DFT results

According to PBEsol, Sc₂C (discandium carbide) (space group P3̄m1) (in the Ta₂C lattice) has a softest optical mode frequency at q = 0 (negative if unstable) of 252.8 cm^-1.
At the PBEsol level, Ti₂VCN₂ (space group I4mm) shows a softest optical mode frequency at q = 0 (negative if unstable) of 214.6 cm^-1.
According to r2SCAN, MoTiGe2Si2 (space group F222) has a softest optical mode frequency at q = 0 (negative if unstable) of 137.8 cm^-1.
At the PET-OMat-S+D3(BJ) (machine-learned potential) level, ScInN₂ (space group R3̄m) shows a softest optical mode frequency at q = 0 (negative if unstable) of 101.5 cm^-1, an average lattice thermal conductivity at 300 K of 9.732 W/(m K), a κ_lat ⊥ c at 300 K of 10.90 W/(m K), a lattice contribution to the c-axis thermal conductivity at 300 K of 7.390 W/(m K) and a directionally averaged lattice thermal conductivity at 300 K without isotope scattering of 9.738 W/(m K).
According to SevenNet-0 (machine-learned potential), ceria (CeO2) (space group Fm-3m) (+2% biaxial strain in the (001) plane, other dimensions held) has a softest optical mode frequency at q = 0 (negative if unstable) of 190.5 cm^-1.
According to PBEsol, wurtzite AlN (space group P63mc) (at 4.5 GPa) has a softest optical mode frequency at q = 0 (negative if unstable) of 235.3 cm^-1, an average lattice thermal conductivity at 300 K of 356.2 W/(m K), a κ_lat ⊥ c at 300 K of 368.0 W/(m K), a lattice contribution to the c-axis thermal conductivity at 300 K of 332.6 W/(m K) and a directionally averaged lattice thermal conductivity at 300 K without isotope scattering of 356.7 W/(m K). As measured, AlN (P63mc) at ambient pressure has a thermal conductivity of 170 W/(m K) (packaging material) and a thermal conductivity of 170 W/(m K) (packaging ceramic). As measured, AlN (wurtzite, P63mc) at ambient pressure has a thermal conductivity of 180 W/(m K) (ceramic).
According to PET-OMAD-S (machine-learned potential), ZrSiGeC (space group R3m) has a softest optical mode frequency at q = 0 (negative if unstable) of 75.38 cm^-1.
At the LDA level, LiAlSi (space group F4̄3m) (-1% biaxial strain parallel to (110)) shows a softest optical mode frequency at q = 0 (negative if unstable) of 368.5 cm^-1.
At the LDA level, 1T-hafnium diselenide (space group P3̄m1) (+2.25% shear deformation between [112̄0] and [0001]) shows a softest optical mode frequency at q = 0 (negative if unstable) of 102.5 cm^-1.
According to PBEsol, PtCuAl2 (space group P3m1) has a softest optical mode frequency at q = 0 (negative if unstable) of 80.56 cm^-1, a phonon-limited in-plane resistivity ρab at 300 K of 9.211 μΩ cm, an e-ph resistivity at 300 K (I ∥ c) of 7.100 μΩ cm, an electron-phonon coupling constant λ of 0.311 and an electron MFP at 300 K of 13.60 nm.
At the PBEsol level, TiTaWAl₅ (space group P4/mmm) shows a softest optical mode frequency at q = 0 (negative if unstable) of 119.7 cm^-1.
According to PBE, ScAl₃O₆ (space group P3̄m1) (12 GPa) has a softest optical mode frequency at q = 0 (negative if unstable) of 143.3 cm^-1 and a one-third of the trace of the high-frequency dielectric tensor of 3.638.
At the PET-OMat-S (machine-learned potential) level, LaMgBN (space group P4/nmm) shows a softest optical mode frequency at q = 0 (negative if unstable) of 85.76 cm^-1.
At the PBEsol level, Pb₂SnS₃ (space group I4/mmm) shows a softest optical mode frequency at q = 0 (negative if unstable) of -45.37 cm^-1.
At the PBEsol level, RuAgRh₂ (space group P3m1) shows a softest optical mode frequency at q = 0 (negative if unstable) of 67.68 cm^-1, a phonon-limited in-plane resistivity ρab at 300 K of 16.04 μΩ cm, an e-ph resistivity at 300 K (I ∥ c) of 32.95 μΩ cm, an electron-phonon coupling constant λ of 0.478 and an electron MFP at 300 K of 3.901 nm.
According to r2SCAN, hexagonal niobium diboride (under uniaxial strain of -2% in the [112̄0] direction) has a softest optical mode frequency at q = 0 (negative if unstable) of 410.4 cm^-1, an electron-phonon coupling constant λ of 0.797 and an electron MFP at 300 K of 6.688 nm. In experiments on unstrained NbB2 (P6/mmm), the electron–phonon coupling constant is 0.36 (polycrystal, by McMillan's formula, McMillan formula from calorimetric Tc and Debye temperature).
At the PBEsol level, LiBaAs (space group P6̄m2) (1.5 GPa) shows a softest optical mode frequency at q = 0 (negative if unstable) of 86.56 cm^-1, an average lattice thermal conductivity at 300 K of 4.355 W/(m K), a κ_lat ⊥ c at 300 K of 4.272 W/(m K), a lattice contribution to the c-axis thermal conductivity at 300 K of 4.522 W/(m K) and a directionally averaged lattice thermal conductivity at 300 K without isotope scattering of 4.392 W/(m K).
According to PBE+D3(BJ), W2SeTe3 (space group P3m1) has a softest optical mode frequency at q = 0 (negative if unstable) of 27.92 cm^-1.
According to PBEsol, CaCP₂ (space group R3̄m) has a softest optical mode frequency at q = 0 (negative if unstable) of 133.9 cm^-1.
According to PET-MAD-S 1.6 (machine-learned potential), SnZnSe₂ (space group P4̄m2) has a softest optical mode frequency at q = 0 (negative if unstable) of 31.96 cm^-1.
At the PBEsol level, In2PSb (space group R-3m) shows a softest optical mode frequency at q = 0 (negative if unstable) of 78.79 cm^-1, a phonon-limited in-plane resistivity ρab at 300 K of 31.72 μΩ cm, an e-ph resistivity at 300 K (I ∥ c) of 34.78 μΩ cm, an electron-phonon coupling constant λ of 1.317 and an electron MFP at 300 K of 4.072 nm.
According to r2SCAN, GaBAsSb (space group R3m) has a softest optical mode frequency at q = 0 (negative if unstable) of 76.48 cm^-1.
At the PET-OMat-S (machine-learned potential) level, hcp cadmium metal (+1.5% shear deformation between [0001] and [112̄0]) shows a softest optical mode frequency at q = 0 (negative if unstable) of 33.88 cm^-1.
At the PET-MAD-S 1.6 (machine-learned potential) level, AlBPSb (space group P3m1) shows a softest optical mode frequency at q = 0 (negative if unstable) of 99.18 cm^-1.